Calculated properties

According to LDA, RbKOsO2F4 (space group Cm) (remark: doubtful) has a hole effective mass (harmonic mean over directions) of 7.369 m_e.

According to r2SCAN, LiErSe2 (space group R-3m) has a heat of formation of -1.96 eV atom⁻¹.

At the r2SCAN level, V6RuTl (space group Pm-3) shows a volume of 14.2 Å^3/atom.

According to r2SCAN, CaPd2Sn3 (space group C2/m) has a minimum Pd–Sn interatomic distance of 2.66 angstrom and a minimum Ca–Sn interatomic distance of 3.25 angstrom.

According to r2SCAN+U and HSE06, MnP4O12 (space group P2_1) has a highest polar longitudinal optical phonon frequency of 1373 1/cm.

At the r2SCAN level, YMg4Pd2 (space group P4_2/mnm) shows a L* (CIELAB colour) of 89, a CIE 1976 a* coordinate of -2, a b* of 12 and a C*ab of 13.

According to r2SCAN, RbTl(HF2)2 (space group I422) has a conduction-band effective mass of 1.30 m_e.

According to HISS, B2 ScZn (space group Pm-3m) has a volume of 18.8 Å^3/atom. Experiment gives it a volume of 18.80 Å³/atom (diffraction).

At the HSE06 level, WAl2C2 (space group P-6m2) shows a computed E_gap of 0.00 eV.

According to r2SCAN+rVV10, a neutral missing tellurium atom in CdI2-type zirconium ditelluride (Te-rich limit) has an unrelaxed formation energy E_f of 3.35 eV and a variation of the total magnetic moment of 0.0 Bohr magnetons.

At the HSE06 level, the (11-1) surface of InCrO4F (space group C2/m) (ending in O (out of CrO) over Cr (out of CrO) and 2 O, from the bulk band edges) shows a surface ionisation energy of 9.95 eV.

At the r2SCAN, with independent particles level, Sr2Ru3O8 (space group C2/m) (gap: own, wavelength: 248, period: 100, width: 30, height: 150) shows a film refractive index at 248 nm of 2.39 and an imaginary refractive index k of the film at 248 nm of 0.60.

According to PBEsol, a magnesium-for-lithium substitution in Li2TlBiCl6 (space group R-3) (1-in-6 replacement) has a lattice parameter along the a axis of 6.727 angstrom, a unit cell dimension c of 22.48 angstrom, an average distance from the dopant site to its 6 nearest neighbors of 2.516 angstrom and a relative change in volume per atom of 2.877 %.

According to r2SCAN, RbNaCu2F8 (space group I-4) has a heat of formation of -2.10 eV atom⁻¹.

According to r2SCAN, Ti2PdPt9 (space group P4/mmm) has a 3d-projected electron count per Ti site in the occupied bands of 2.7, a mean energy of the filled titanium 3d states measured from the Fermi level of -3.08 eV, a 4d-projected electron count per Pd site in the occupied bands of 9.2, a mean energy of the filled palladium 4d states measured from the Fermi level of -2.52 eV, a 5d-projected electron count per Pt site in the occupied bands of 8.9 and a mean energy of the filled platinum 5d states measured from the Fermi level of -3.68 eV.

According to r2SCAN, SrGa2GeSiO8 (space group P2_1/c) has a rigidity modulus of 32 GPa and a Young's modulus of elasticity of 82 GPa.